When Ag₃Sn₂Ge₃P₆ (space group I4̄3m, no. 217) is calculated with r2SCAN, the vibrational entropy S_vib at T = 50 K is 62 J/(mol K), the vibrational entropy S_vib at T = 100 K is 165 J/(mol K), the vibrational entropy S_vib at T = 200 K is 333 J/(mol K), the vibrational entropy S_vib at T = 298 K is 454 J/(mol K), the vibrational entropy S_vib at T = 600 K is 686 J/(mol K) and the vibrational entropy S_vib at T = 1000 K is 861 J/(mol K).

When PtCu9Au2 (space group P4/mmm) is calculated with r2SCAN, the E_above_hull is 0.0 meV atom⁻¹, the cohesive energy is 4.05 eV/atom, the electronic density of states at the Fermi level N(E_F) is 0.22 per eV per atom, the bare linear specific-heat coefficient γ_b is 6.1 mJ/(mol K²), the density ρ is 12.52 g cm⁻³ and the formation energy with SOC is -0.094 eV/atom.

When Ru₂Pt₂NiAl₅(110) surface (space group P4/mmm, no. 123) (4.3 Å film) is calculated with PBEsol+DMFT, the electronic specific heat coefficient C_el/T is 14.38 mJ/(mol K²).

When PdTe₂ (space group Pnnm, no. 58) is calculated with r2SCAN+rVV10, the E_above_hull is 62 meV atom⁻¹, the cohesive energy is 3.44 eV/atom, the electronic density of states at the Fermi level N(E_F) is 0.48 per eV per atom, the bare linear specific-heat coefficient γ_b is 3.39 mJ/(mol K²), the density ρ is 7.85 g cm⁻³ and the formation energy with SOC is -0.281 eV/atom. In experiments on PdTe2 (CdI2 type, P-3m1), the density is 8.29 g/cm³ (polycrystal). In experiments on PdTe2 (P-3m1), the formation enthalpy is -75.75 kJ/mol (298.15 K, solution calorimetry). In experiments on PdTe2 (P-3m1), the Sommerfeld coefficient is 6 mJ/(mol K²) (from 0.4 to 3 K, from the normal state's heat capacity, on a single crystal).

When Ca₂CuPdN₂ (space group Pmmm, no. 47) is calculated with r2SCAN, the E_above_hull is 32 meV atom⁻¹, the cohesive energy is 4.26 eV/atom, the electronic density of states at the Fermi level N(E_F) is 0.33 per eV per atom, the bare linear specific-heat coefficient γ_b is 4.68 mJ/(mol K²) and the density ρ is 4.85 g cm⁻³.

When Zr₂RhZn₃ (space group R3̄m, no. 166) is calculated with r2SCAN, the E_above_hull is 94 meV atom⁻¹, the cohesive energy is 4.00 eV/atom, the electronic density of states at the Fermi level N(E_F) is 0.82 per eV per atom, the bare linear specific-heat coefficient γ_b is 11.58 mJ/(mol K²) and the density ρ is 8.14 g cm⁻³.

We ran PBEsol+DMFT on Ni3Ag2In (space group C2) (at 20 GPa) and found that its electronic specific heat coefficient C_el/T is 12.822 mJ/(mol K²).

We ran r2SCAN on Hf₃Zn₃N (space group Fd3̄m, no. 227) and found that its constant-pressure heat capacity at room temperature is 165.2 J/(mol K), its specific heat capacity at room temperature is 0.221 J g⁻¹ K⁻¹ and its electronic contribution to the heat capacity is 2.8 J/(mol K).

We ran r2SCAN on Cs₂Sn(IO₃)₆ (space group R3̄, no. 148) and found that its molar heat capacity at constant volume at 50 K is 165 J/(mol K), its molar heat capacity at constant volume at 100 K is 302 J/(mol K), its molar heat capacity at constant volume at 200 K is 451 J/(mol K), its molar heat capacity at constant volume at 298 K is 529 J/(mol K), its molar heat capacity at constant volume at 600 K is 624 J/(mol K) and its molar heat capacity at constant volume at 1000 K is 653 J/(mol K).

We ran r2SCAN+rVV10 on KMnTe₂ (space group I4̄m2, no. 119) and found that its E_above_hull is 125 meV atom⁻¹, its cohesive energy is 3.07 eV/atom, its electronic density of states at the Fermi level N(E_F) is 0.37 per eV per atom, its bare linear specific-heat coefficient γ_b is 3.52 mJ/(mol K²), its density ρ is 4.43 g cm⁻³ and its formation energy with SOC is -0.719 eV/atom.

When Mn₃Ni (space group P4̄m2, no. 115) is calculated with PBEsol+DMFT, the electronic specific heat coefficient C_el/T is 27.220 mJ/(mol K²).

When MgMn2Te4 (space group Fd-3m) is calculated with r2SCAN+rVV10, the E_above_hull is 67 meV atom⁻¹, the cohesive energy is 3.24 eV/atom, the electronic density of states at the Fermi level N(E_F) is 0.40 per eV per atom, the bare linear specific-heat coefficient γ_b is 6.65 mJ/(mol K²), the density ρ is 5.34 g cm⁻³ and the formation energy with SOC is -0.560 eV/atom.

We ran r2SCAN on TiRh₂Cu (space group P4/mmm, no. 123) and found that its E_above_hull is 10 meV atom⁻¹, its cohesive energy is 5.44 eV/atom, its electronic density of states at the Fermi level N(E_F) is 0.96 per eV per atom, its bare linear specific-heat coefficient γ_b is 9.04 mJ/(mol K²) and its density ρ is 9.80 g cm⁻³.

When TaNiAs (space group P6₃/mmc, no. 194) is calculated with PBEsol+DMFT, the electronic specific heat coefficient C_el/T is 3.192 mJ/(mol K²).

When Ni5Si2P3 (space group Pbca) is calculated with r2SCAN, the E_above_hull is 32 meV atom⁻¹, the cohesive energy is 4.73 eV/atom, the electronic density of states at the Fermi level N(E_F) is 0.29 per eV per atom, the bare linear specific-heat coefficient γ_b is 6.9 mJ/(mol K²) and the density ρ is 5.99 g cm⁻³.

We ran r2SCAN on amorphous Zr₆₇La₁₄B₁₉ alloy (remark: a learned potential made the glass) and found that its density of states N(E_F) is 0.94 per eV per atom and its bare Sommerfeld coefficient is 2.6 ×10⁻⁴ k_B/K per atom.

When Sc₂InS (space group P6₃/mmc, no. 194) is calculated with r2SCAN, harmonic, at constant volume, the C_V(298 K) from r2SCAN harmonic phonons is 90.8 J/(mol K).

When Mo₂SiO₅ (space group P1̄, no. 2) is calculated with PET-MAD, harmonic, on a structure that the potential relaxed and DFT didn't, the upper edge divided by lower edge of the lowest-frequency gap in the phonon spectrum computed with a machine-learning force field (1 without a gap) is 1.11, the ZPE (MLIP) is 79.3 meV atom⁻¹ and the harmonic lattice entropy at 298 K from ML force field phonons is 120.8 J/(mol K).

We ran PBEsol+DMFT on Ba2CrO4 (space group I4/mmm) (on the lattice of Ba2MoO4) and found that its electronic specific heat coefficient C_el/T is 69.986 mJ/(mol K²).

We ran r2SCAN+rVV10 on amorphous 62.4TiO₂·17.6Ga₂O₃·20SiO₂ (remark: a learned potential made the glass) and found that its vibrational entropy S_vib at room temperature is 2.07 k_B per atom and its zero point energy E_ZP is 79.5 meV atom⁻¹.

We ran r2SCAN on 6H-CaAlSi and found that its molar heat capacity at constant volume at 50 K is 15.6 J/(mol K), its molar heat capacity at constant volume at 100 K is 38.7 J/(mol K), its molar heat capacity at constant volume at 200 K is 59.7 J/(mol K), its molar heat capacity at constant volume at 298 K is 66.9 J/(mol K), its molar heat capacity at constant volume at 600 K is 72.6 J/(mol K) and its molar heat capacity at constant volume at 1000 K is 74.1 J/(mol K).

We ran r2SCAN on V₄C₂P (space group Cmcm, no. 63) and found that its E_above_hull is 37 meV atom⁻¹, its cohesive energy is 6.05 eV/atom, its electronic density of states at the Fermi level N(E_F) is 0.62 per eV per atom, its bare linear specific-heat coefficient γ_b is 10.22 mJ/(mol K²) and its density ρ is 5.76 g cm⁻³.

We ran r2SCAN, harmonic on stannite CuZn₂InS₄ (space group I4̄2m, no. 121) and found that its r2SCAN ratio of the top to the bottom of the first phonon gap (1 if gapless) is 1.44, its DFT-r2SCAN zero point energy is 37.6 meV atom⁻¹ and its harmonic vibrational entropy at 298 K from r2SCAN is 248.8 J/(mol K).

We ran r2SCAN on amorphous Zr₆₈Cu₁₄P₁₈ alloy (remark: a learned potential made the glass) and found that its density of states N(E_F) is 0.83 per eV per atom and its bare Sommerfeld coefficient is 2.4 ×10⁻⁴ k_B/K per atom.